{"formula": "LaO6Pb2Ta", "sg": "R-3", "xc": "hybrid DFT (HSE06)", "V/N [A^3/atom]": 15.6}
{"formula": "Mo2TaW", "sg": "C2/m", "xc": "EAM (force field)", "V/N [A^3/atom]": 16.2}
{"formula": "CeCl2H", "sg": "P6_3/mmc", "xc": "r²SCAN+rVV10", "V/N [A^3/atom]": 21.9}
{"formula": "InLu2", "sg": "P6_3/mmc", "xc": "r²SCAN+SOC", "V/N [A^3/atom]": 25.8}
{"formula": "Mg2GeO4", "sg": "Fd-3m", "case": "at 7.5 GPa", "xc": "DFT (PBEsol)", "V/N [A^3/atom]": 9.7, "measured": "Mg2GeO4 (Fd-3m) at ambient pressure: volume = 10.01 Å³/atom (diffraction)"}
{"formula": "Ca6O2Se3", "sg": "C2/m", "case": "-0.5% biaxial strain in the (001) plane", "xc": "DFT (r2SCAN)", "V/N [A^3/atom]": 22.5}
{"formula": "SnGeF4", "sg": "Aem2", "xc": "r²SCAN+rVV10", "V/N [A^3/atom]": 16.1}
{"formula": "N2ScTa", "sg": "P6_3/mmc", "xc": "DFT (r2SCAN)", "V/N [A^3/atom]": 10.7}
{"formula": "anti-CdI2-type dititanium monoxide", "sg": "P-3m1", "xc": "DFT (r2SCAN)", "V/N [A^3/atom]": 12.1}
{"formula": "ordered MgS0.8Te0.2", "sg": "R3m", "xc": "MACE-MPA-0+D3(BJ) (machine-learned potential)", "V/N [A^3/atom]": 24.3}
{"formula": "CaC2", "sg": "I4/mmm", "xc": "DFT (r2SCAN)", "V/N [A^3/atom]": 15.9, "measured": "CaC2 (P-1): volume = 16.32 Å³/atom (diffraction)"}
{"formula": "BiVCl6", "sg": "R-3", "case": "-1% uniaxial strain along [0001]", "xc": "SevenNet-0 (machine-learned potential)", "V/N [A^3/atom]": 26.9}
{"formula": "cesium hexaiodostannate(IV) double perovskite", "xc": "HSE06+D3", "V/N [A^3/atom]": 41.9, "measured": "volume = 43.67 Å³/atom (293 K, diffraction)"}
{"formula": "AlBiSr2Te5", "sg": "Cmc2_1", "xc": "r²SCAN+rVV10", "V/N [A^3/atom]": 33.6}
{"formula": "niobium(V) fluoride (NbF5)", "sg": "P4/n", "case": "at 1.5 GPa", "xc": "HSE06+D3", "V/N [A^3/atom]": 13.3, "measured": "NbF5 (C2/m) at ambient pressure: volume = 14.72 Å³/atom (diffraction)"}
{"formula": "ordered Cd0.4Hg0.4Zn0.2Te", "sg": "R3m", "xc": "r²SCAN+D3(BJ)-ATM+SOC", "V/N [A^3/atom]": 33.4}